triclinic Mo2S2SeTe (space group P1)
functional: rVV10
remark: doubtful: it relaxed to a cell whose proportions differ from the given one's by over 8%
average volume per atom: 21.0 A^3/atom

rhombohedral C6H9AsO6 (space group R3c)
functional: r2SCAN+rVV10
average volume per atom: 10.0 A^3/atom
experimental value: volume 11.02 Å³/atom (diffraction)

CrB-type NbB, +2.25% biaxial strain in the (001) plane
functional: r²SCAN
average volume per atom: 11.8 A^3/atom
experimental value: unstrained NbB (Cmcm): volume 11.39 Å³/atom (diffraction)

Hf3ZrGe4Sb4 (space group I4mm), at 3 GPa
functional: r²SCAN
average volume per atom: 20.3 A^3/atom

Cu6Ge (space group R-3m), at 2 GPa
functional: SevenNet-0 (machine-learned potential)
average volume per atom: 12.2 A^3/atom

SNF (space group P-421c), at 4 GPa
functional: vdW-DF
average volume per atom: 13.3 A^3/atom

tetragonal Pt4Cu3Al (space group I4/mmm), -2% biaxial strain in the (001) plane
functional: EAM (force field)
remark: doubtful: it relaxed to a cell whose proportions differ from the given one's by over 8%
average volume per atom: 13.3 A^3/atom

tetragonal Ni12IrGe3 (space group P4/mmm)
functional: r²SCAN
average volume per atom: 11.2 A^3/atom

WSeS (space group C2/m)
functional: PET-OMat-S+D3(BJ) (machine-learned potential)
average volume per atom: 18.8 A^3/atom

InGaP2 (space group P3m1), at 1.5 GPa
functional: PBEsol+D3(BJ)
average volume per atom: 22.1 A^3/atom

tetragonal Ti4Ag3 (space group I4/mmm)
functional: GGA-PBEsol
average volume per atom: 16.6 A^3/atom

tetragonal V2Fe3Al (space group P4/mmm)
functional: r²SCAN
average volume per atom: 11.8 A^3/atom

tetragonal MnCdS2 (space group P-4m2)
functional: rev-vdW-DF2
remark: not the ground state
average volume per atom: 20.7 A^3/atom

L12 Pt3Sn, +2% uniaxial strain along [111]
functional: AM05
average volume per atom: 16.1 A^3/atom
experimental value: unstrained Pt3Sn (Pm-3m): volume 16.00 Å³/atom (diffraction)

C8H10N2 (space group P21/c)
functional: r2SCAN+D3(BJ)
average volume per atom: 8.6 A^3/atom
experimental value: volume 9.35 Å³/atom (295 K, diffraction)

cubic MgFeRhPd (space group F-43m)
functional: r²SCAN
average volume per atom: 14.2 A^3/atom

trigonal NbWMn4 (space group P-3m1)
functional: GGA-PBEsol
average volume per atom: 12.3 A^3/atom

orthorhombic Mg2PN3 (space group Cmc2_1)
functional: r²SCAN
average volume per atom: 10.8 A^3/atom
experimental value: volume 10.87 Å³/atom (diffraction)

rhombohedral Tl2BiInBr6 (space group R3)
functional: r2SCAN+rVV10
average volume per atom: 35.4 A^3/atom

rhombohedral AuSn2P (space group R3m)
functional: r²SCAN
average volume per atom: 22.4 A^3/atom

trigonal SbTe2 (space group P-3m1)
functional: r2SCAN+D4
average volume per atom: 32.1 A^3/atom

monoclinic CsKAcBiTe4 (space group P2/m)
functional: GGA-PBEsol
average volume per atom: 41.0 A^3/atom

PbLa3Sb4S12 (space group P1)
functional: r2SCAN+rVV10
average volume per atom: 24.6 A^3/atom

triclinic SrRu2Te5 (space group P-1)
functional: r²SCAN
average volume per atom: 30.1 A^3/atom